First-principles data

ErIrGe2 (Immm) | r2SCAN | elastic constant (C44) 70.5 GPa | elastic constant (C55) 35.2 GPa | elastic constant (C66) 59.7 GPa
CsYZnSe₃ (Cmcm, #63) | r²SCAN+rVV10 | density 4.90 g/cm³ | energy above competing phases -27 meV/atom | cohesive energy 4.15 eV/atom [lab value: density 4.864 g/cm³ (orthorhombic, single crystal, 153 K, X-ray density)]
TmCoSi₂ (Cmcm, #63) | r2SCAN | electrons per atom (filled shells, Tm 5d) 2.3 | band centre from the Fermi level (filled shells, Tm 5d) -3.08 eV | electrons per atom (filled shells, Co 3d) 8.1 | band centre from the Fermi level (filled shells, Co 3d) -1.82 eV | electrons per atom (filled shells, Si 3p) 2.9 | band centre from the Fermi level (filled shells, Si 3p) -3.79 eV
LiBaZr₂F₁₁ (I4/m, #87) | r2SCAN | highest phonon frequency 620 cm-1 | highest longitudinal phonon frequency at gamma 619 cm-1 | mean phonon frequency 286 cm-1 | Debye temperature of the mean phonon frequency 548 K | widest phonon gap 12 cm-1 | zero point energy 53.1 meV/atom
Pd(100) [Fm-3m]/Rb₂PaF₇(11-1) [C2/c] junction | r²SCAN+rVV10 (remark: this method failed a lab check: work of separation) | work of separation 0.343 J/m²
InAlAs₂ (P3m1, #156), -2% biaxial strain in the (11-20) plane | PET-OMAD-S (machine-learned potential) | lowest optical phonon at the zone centre (negative if imaginary) 45.84 cm⁻¹
chalcopyrite MgGeSb₂, holes in the valence band | HSE06 + spin-orbit coupling | highest power factor over relaxation time (with a coefficient of at least 100 microvolt per K, 300 K) 3.9 ×10¹⁰ W/(m K² s)
tetragonal FeCr₂O₄ | r²SCAN+U | volume 10.6 Å³/atom [lab value: FeCr2O4 (Fd-3m): volume 10.50 Å³/atom (diffraction)]
BiNi₂GaO₆ (R3, #146) | PBEsol+DMFT | largest lasting moment of a d shell in the paramagnet 1.800 μB | largest instantaneous moment of a d shell 1.869 μB
K₂NaGaSb₂ (Ibam, #72) | r²SCAN+rVV10 | formation energy -0.56 eV/atom
LaMg₂MnP₃ (P6₃/mmc, #194) | r²SCAN+rVV10 | volume 22.9 Å³/atom
Sr₂Ta₂O₇(010) [Cmcm] on BaSrTi₂O₆(100) [I4mm] [perovskite (110)] | r²SCAN+rVV10 with HSE06 band edges | valence offset (film less substrate) -0.84 eV | conduction offset (film less substrate) 0.21 eV
CrB-type ZrNi | r2SCAN | reflectance (450 nm) 50 % | reflectance (550 nm) 54 % | reflectance (633 nm) 55 % | reflectance (650 nm) 55 %
Zn₅S₃Te₂ (C2, #5), +3% uniaxial strain along [010], other dimensions held | r2SCAN | calculated band gap 1.87 eV
Mn₃Fe₃Co (11-20) surface (R3m, #160), 6.1 Å film | r2SCAN (remark: not the ground state) | surface energy 1.94 J/m2
AlB2-type TaB2 (P6/mmm) | r2SCAN | shear modulus 210 GPa | Young's modulus 516 GPa [lab value: shear modulus 228 GPa (powder), Young's modulus 478 GPa (ceramic, 298 K, extrapolated to zero porosity)]
GaZn₂Ge (R3m, #160) | r2SCAN (remark: doubtful) | mean distance to the nearest neighbour 2.619 Å
HfCu₄Si₂ (P4₂/mnm, #136) | r2SCAN | quadrupole coupling size (Cu) 5.69 MHz | highest NQR line (Cu) 2.86 MHz | field gradient Vzz (Si) 1.64 ×10²¹ V/m² | field gradient's asymmetry (Si) 0.65
C₂H₉ClFeN₃O₃S (P-1, #2) | HSE06 | calculated band gap 2.54 eV
BaB4S7 (Pmn21) | r2SCAN | elastic constant (C11) 121 GPa | elastic constant (C12) 44.9 GPa | elastic constant (C13) 32.1 GPa | elastic constant (C22) 152 GPa | elastic constant (C23) 21.7 GPa | elastic constant (C33) 159 GPa
AgAuAl₂Te₄ (I-4, #82) | r²SCAN+rVV10 | band centre from the valence band top (filled shells, Te 5s) -11.64 eV | electrons per atom (filled shells, Te 5p) 4.5 | band centre from the valence band top (filled shells, Te 5p) -3.05 eV
Al2Si2O7 (C2/c) | r2SCAN | highest mode slope 5.5 cm-1/GPa | highest mode Gruneisen parameter 0.67 | least Gruneisen parameter of modes from 50 cm-1 -0.66 | bulk modulus 138 GPa
Ta5Ge (Cmmm) | r2SCAN | absorption of a small sphere in water (400 to 700 nm) 12 μm²/μm³ | absorption of a small sphere in water (700 to 1350 nm) 4.0 μm²/μm³
Ga₅AlO₉ (P-3, #147) | r²SCAN+rVV10 | density 6.13 g/cm³ | energy above competing phases 10 meV/atom | cohesive energy 5.31 eV/atom
sinoite (Si₂N₂O), O_{N} center | HSE06 (remark: some electrons of O_N(-3) may be the host's own) | net spin moment (charge -3) 0 μB
Sc3Bi (I4/mmm) | r2SCAN | calculated band gap 0.00 eV
YAgSeS (R-3m, #166) | r2SCAN | electron density of states mass 0.37 m_e | effective density of conduction states at 300 K 5.6e+18 per cm³ | distance to the next conduction band 0.80 eV | hole mass 1.3 m_e | hole density of states mass 4.0 m_e | effective density of valence states at 300 K 2e+20 per cm³
LaY₂In₃ (P4/mmm, #123), Ge_{In} center (14-fold site), 1 in 12 | vdW-DF-C09 | density of states within about 0.4 eV of the Fermi level 0.711 states/eV per atom
Cd₂PI (I-42d, #122) | r2SCAN | density 4.93 g/cm³ | energy above competing phases -14 meV/atom | cohesive energy 2.09 eV/atom
Nb₂AuC (R3m, #160) | r2SCAN | field gradient's asymmetry (C) 0.00
CsHg₅Br₁₁ (C2/m, #12) | r²SCAN+rVV10 | volume 32.2 Å³/atom
RuRhPt2 (Cm) | r2SCAN | electrons per atom (filled shells, Ru 4d) 7.2 | band centre from the Fermi level (filled shells, Ru 4d) -3.00 eV | electrons per atom (filled shells, Rh 4d) 8.2 | band centre from the Fermi level (filled shells, Rh 4d) -3.05 eV | electrons per atom (filled shells, Pt 5d) 8.8 | band centre from the Fermi level (filled shells, Pt 5d) -3.96 eV